Computed values

Formula & Symmetry & System & Theory & Computed energy band gap [eV] & experiment \\
\hline
ZIS & R3m, no. 160 & - & HSE06 & 1.1 & ZnIn2S4 (phase not stated): band gap 2.3 eV \\
In4IrSr & Pmma, no. 51 & - & r2SCAN & 0.0 & - \\
Na3H2F & I4/mmm & - & GW (G₀W₀@r²SCAN) & 7.1 & - \\
chromium trichloride & C2/m, no. 12 & r2SCAN+U+rVV10 relaxed structure & HSE06 & 3.9 & optical gap 3.1 eV (monoclinic layered, optical transmission) \\
C12H10N2O5 & P-1, no. 2 & - & HSE06 & 3.3 & - \\
Rh3MgY4O12 & P-1, no. 2 & - & HSE06 & 0.1 & - \\
cesium monouranate & I4/mmm, no. 139 & - & PBEsol & 1.8 & - \\
LuHCl & R-3m, no. 166 & - & BEEF-vdW & 0.0 & - \\
face-centered cubic argon & - & at a pressure of 2 GPa & B1WC & 10.5 & Ar (solid, Fm-3m) at ambient pressure: band gap 14.16 eV (4.2 K, exciton absorption series limit) \\
InCuLaSr & F-43m, no. 216 & same cell size and shape as SrLaAuIn & vdW-DF & 0.0 & - \\
Sc6Ni16Ge7 & Fm-3m & - & r2SCAN & 0.0 & - \\
Cd7STe6 & R3m & +1% biaxial strain in the (0001) plane, other dimensions held & HSE06 & 1.2 & - \\